DFT results

| Crystal | Space group | Case | Theory | Remark | Result | observed |
|---|---|---|---|---|---|---|
| Pd₈Pt | I4/mmm | - | DFT-PBEsol | - | volume per atom 14.6 A^3/atom | - |
| KNa2YSi6O15 | Imma | at 300 K | DFT-r2SCAN | - | phononic part of the thermal conductivity 1.7 W m-1 K-1; isotopically pure κph 1.7 W m-1 K-1; lattice thermal conductivity κL for 100 nm grains 1.4 W m-1 K-1; lattice component of thermal diffusivity 0.85 mm²/s; ρc_v 2.02 MJ/(m³ K) | - |
| (010)-oriented Al₂LaO₆Y surface | Pmn2₁ | - | DFT-r2SCAN | - | surface ionization energy 6.01 eV | - |
| AgBr₄LiMg | Imma | - | r²SCAN+rVV10 | - | E_above_hull 29 meV/atom; atomisation energy per atom 3.12 eV/atom; mass density 4.25 g/cm³ | - |
| TaPtCu | P-6m2 | - | DFT-r2SCAN | - | calculated band gap in the presence of spin-orbit coupling 0.00 eV | - |
| Fe₂₀Lu₂Ta₅V₃ | I-4m2 | - | DFT-r2SCAN | - | shear modulus G 86 GPa; tensile modulus 217 GPa | - |
| As₂Ga₂Ge | R3m | - | DFT-HSE06 | - | calculated direct band gap 1.15 eV | - |
| CuHf₃Zn₂ | P4/mmm | - | DFT-HSE06 | - | calculated band gap 0.00 eV | - |
| ilmenite-type MnO₃Ti | - | - | r²SCAN+U shifted to the HSE06 gap | - | refractive index n (λ → ∞) 2.25; electronic dielectric constant 5.05; 589 nm refractive index 2.35; long-wavelength birefringence 0.115; 589 nm birefringence 0.125; Abbe number 15 | refractive index = 2.21 (at 589 nm, least principal value), size of the birefringence = 0.27 (pyrophanite, at 589 nm) |
| CuPdO2 | I4122 | temperature: 300 | Boltzmann equation in r²SCAN+U | - | mean fractional linewidth ⟨Γ/ω⟩ at T = 300 K from the r2SCAN+U phonon Boltzmann equation 0.53 %; κC/(κP + κC) at T = 300 K (r2SCAN+U phonon BTE) 0.33 % | - |
| AlCoNiSc | F-43m | - | DFT-r2SCAN | - | real part of the dielectric function at 633 nm 1.6; imaginary permittivity ε″ at 633 nm 18 | - |
| BaCuGe₂ | Cmcm | - | DFT-r2SCAN | - | shear modulus G 35.2 GPa; tensile modulus 88.3 GPa; Poisson's ratio 0.25; mass density 6.33 g/cm³; bulk modulus of elasticity 59.3 GPa; universal anisotropic index 0.52 | - |
| GdO₁₂Y₇ | I2₁2₁2₁ | - | DFT-r2SCAN | - | shear modulus G 65.0 GPa; tensile modulus 170 GPa; Poisson's ratio 0.31; mass density 5.37 g/cm³; bulk modulus of elasticity 148 GPa; universal anisotropic index 0.11 | - |
| monoclinic ZrO2 | P21/c | Ge on Zr's site next to La on Zr's site | DFT-r2SCAN | - | lowest energy found at a separation of 4.56 Å relative to the nearest-neighbor pair (charge state -1) 0.65 eV | - |
| Na2Zn2Si2O7 | Ama2 | electrons | r²SCAN+SOC | - | thermopower at 300 K for a doping level of 1e+18 cm⁻³ -392 uV/K; thermopower at 300 K for a doping level of 1e+19 cm⁻³ -202 uV/K; thermopower at 300 K for a doping level of 1e+20 cm⁻³ -64 uV/K | - |
| CsCl-type RhSc | - | - | PET-OMATPES (a learned potential that was trained on r²SCAN), at its own relaxed structure and not DFT's | - | formation energy per atom -1.08 eV/atom | formation enthalpy = -189 kJ/mol |
| S₅SeSn₂Zr | P3m1 | ε_biax = -1.6% in the (0001) plane | rVV10 | - | volume per atom 23.5 A^3/atom | - |
| Au₂SnY₂ | Immm | same cell size and shape as Y₂Pt₂Sn | DFT-PBEsol | without LO-TO splitting | highest optical phonon frequency at Γ 204 cm⁻¹ | - |
| F₆HHg₂ | C2/m | - | DFT-r2SCAN | - | bare plasma frequency ωpl 2.38 eV; RMS Fermi velocity 3.59 ×10⁵ m/s; product of resistivity and mean free path 36.2 ×10⁻¹⁶ Ω m²; lowest free-carrier plasma energy 0.23 eV; maximum plasma frequency 3.80 eV; best-axis ρλ 15.4 ×10⁻¹⁶ Ω m² | - |
| MgNi3Rh3P4 | P-6m2 | - | DFT-r2SCAN | - | bare plasma frequency ωpl 3.22 eV; RMS Fermi velocity 3.66 ×10⁵ m/s; product of resistivity and mean free path 18.0 ×10⁻¹⁶ Ω m²; lowest free-carrier plasma energy 3.09 eV; maximum plasma frequency 3.47 eV; best-axis ρλ 14.9 ×10⁻¹⁶ Ω m² | - |
| BaGa₂ | Fd-3m | - | DFT-PBEsol | - | incompressibility 45 GPa | - |
| Ca12Zn6Al | Im-3 | - | DFT-r2SCAN | - | volume per atom 29.9 A^3/atom | - |
| GaLaPd₂Zn | I-4m2 | - | DFT-r2SCAN | - | La-site Vzz 7.05 ×10²¹ V/m²; asymmetry parameter of the electric field gradient at La 0.00; absolute value of eQV_zz/h at the lanthanum nucleus 35.1 MHz; highest nuclear quadrupole resonance frequency of lanthanum 7.53 MHz; Pd-site Vzz -5.06 ×10²¹ V/m²; asymmetry parameter of the electric field gradient at Pd 0.78 | - |
| C₄Ta₃Ti | Pm-3m | - | DFT-r2SCAN | - | formation energy per atom -0.81 eV/atom | - |